MnCa$_{2}$S$_{3}$ (P-3m1); HSE06 hybrid DFT (remark: not the ground state); reciprocal of the direction-averaged inverse hole effective mass 0.512 m0; max. atomic spin moment m$_{s}$ 4.516 μ_B
C$_{12}$H$_{8}$N$_{2}$O$_{4}$ (P-1); HSEsol (remark: doubtful); reciprocal of the direction-averaged inverse hole effective mass 3.501 m0
PtSn$_{2}$ZrSe$_{8}$ (C2), free-standing 2D crystal, 1 layer; r2SCAN meta-GGA; reciprocal of the direction-averaged inverse hole effective mass 0.387 m0
WS$_{2}$ (P-6m2), at 4.5 GPa; rVV10; reciprocal of the direction-averaged inverse hole effective mass 0.808 m0; vs measured: WS2 (single layer, P63/mmc): hole mass 0.4 m_e (monolayer, film, 110 K, ARPES)
Cu2TeF6 (R-3); rVV10 (remark: doubtful: the gap is so narrow that the bands may be inverted); reciprocal of the direction-averaged inverse hole effective mass 7.360 m0
InZn$_{2}$LiO$_{4}$ (I-42m); r2SCAN meta-GGA; reciprocal of the direction-averaged inverse hole effective mass 0.727 m0
InS (Pnnm), +3% uniaxial strain along [100]; GLLB-SC (remark: doubtful); reciprocal of the direction-averaged inverse hole effective mass 0.740 m0
Lu$_{2}$S$_{3}$ (R-3m), -1% biaxial strain in the (0001) plane; r2SCAN+rVV10; reciprocal of the direction-averaged inverse hole effective mass 0.783 m0
RbCs$_{3}$Br$_{8}$ (Cm); DFT (PBEsol) (remark: doubtful); reciprocal of the direction-averaged inverse hole effective mass 0.722 m0
Li$_{2}$KSbS$_{4}$ (I-42m); AK13; reciprocal of the direction-averaged inverse hole effective mass 3.361 m0
C$_{4}$H$_{5}$N$_{3}$Se (P-1); rVV10 (remark: doubtful); reciprocal of the direction-averaged inverse hole effective mass 3.907 m0
ScInRb$_{2}$S$_{4}$ (P-3m1); WC; reciprocal of the direction-averaged inverse hole effective mass 0.582 m0
C$_{16}$H$_{16}$N$_{2}$S$_{4}$ (P-1); r2SCAN+D3(BJ) (remark: doubtful); reciprocal of the direction-averaged inverse hole effective mass 6.675 m0
BiSrO$_{3}$ (R3); DFT (PBEsol) (remark: doubtful); reciprocal of the direction-averaged inverse hole effective mass 6.243 m0
SnGa$_{2}$ZnO$_{6}$ (R3), +1% uniaxial strain along [11-20]; r2SCAN meta-GGA; reciprocal of the direction-averaged inverse hole effective mass 1.978 m0; ΔE vs. the undeformed cell 0.896 meV per atom; axial stress under uniaxial loading (tensile positive) 2.413 GPa
Hg$_{3}$PbS$_{2}$Te$_{2}$ (Amm2); DFT (PBEsol); reciprocal of the direction-averaged inverse hole effective mass 0.447 m0; shear modulus (VRH average) 13.18 GPa; VRH-averaged elastic modulus E 35.89 GPa; ν (Hill average) 0.361; polycrystalline longitudinal sound velocity 2.791 km s⁻¹